{"formula": "C4H6Cl10Ge4", "sg": "P-1", "xc": "MS0", "remark": "doubtful: it includes the strain energy of another functional's geometry", "enthalpy of formation [eV atom⁻¹]": -0.59}
{"formula": "Ag5Sn", "sg": "No. 189", "xc": "DFT (PBEsol)", "enthalpy of formation [eV atom⁻¹]": -0.03}
{"formula": "ordered GeTe0.75Se0.25", "sg": "No. 160", "xc": "r2SCAN+rVV10", "enthalpy of formation [eV atom⁻¹]": -0.07}
{"formula": "Mg2Zn3Se2Te3", "sg": "No. 160", "xc": "r2SCAN meta-GGA", "enthalpy of formation [eV atom⁻¹]": -0.87}
{"formula": "LaScSb", "sg": "No. 139", "xc": "DFT (PBEsol)", "enthalpy of formation [eV atom⁻¹]": -0.91}
{"formula": "CoTiO3", "sg": "R-3", "xc": "r2SCAN+D4", "enthalpy of formation [eV atom⁻¹]": -2.51, "experiment": "formation enthalpy -1208 kJ/mol (298 K, Kubaschewski's thermochemical tables)"}
{"formula": "Zr3NbAl2C2", "sg": "P3m1", "xc": "DFT (PBEsol)", "enthalpy of formation [eV atom⁻¹]": -0.68}
{"formula": "Rb2ZrMo3O12", "sg": "C2/c", "xc": "r2SCAN meta-GGA", "enthalpy of formation [eV atom⁻¹]": -2.46}
{"formula": "CsPbScI6", "sg": "P312", "xc": "r2SCAN+rVV10", "enthalpy of formation [eV atom⁻¹]": -1.24}
{"formula": "U3Np2PuN6", "sg": "No. 12", "xc": "r2SCAN meta-GGA", "enthalpy of formation [eV atom⁻¹]": -1.55}
{"formula": "Hf3Ta2NbN6", "sg": "No. 156", "xc": "HSE06 hybrid DFT", "remark": "doubtful: it includes the strain energy of another functional's geometry", "enthalpy of formation [eV atom⁻¹]": -1.53}
{"formula": "ordered Mg0.75Zn0.25O", "sg": "No. 166", "xc": "r2SCAN meta-GGA", "enthalpy of formation [eV atom⁻¹]": -2.61}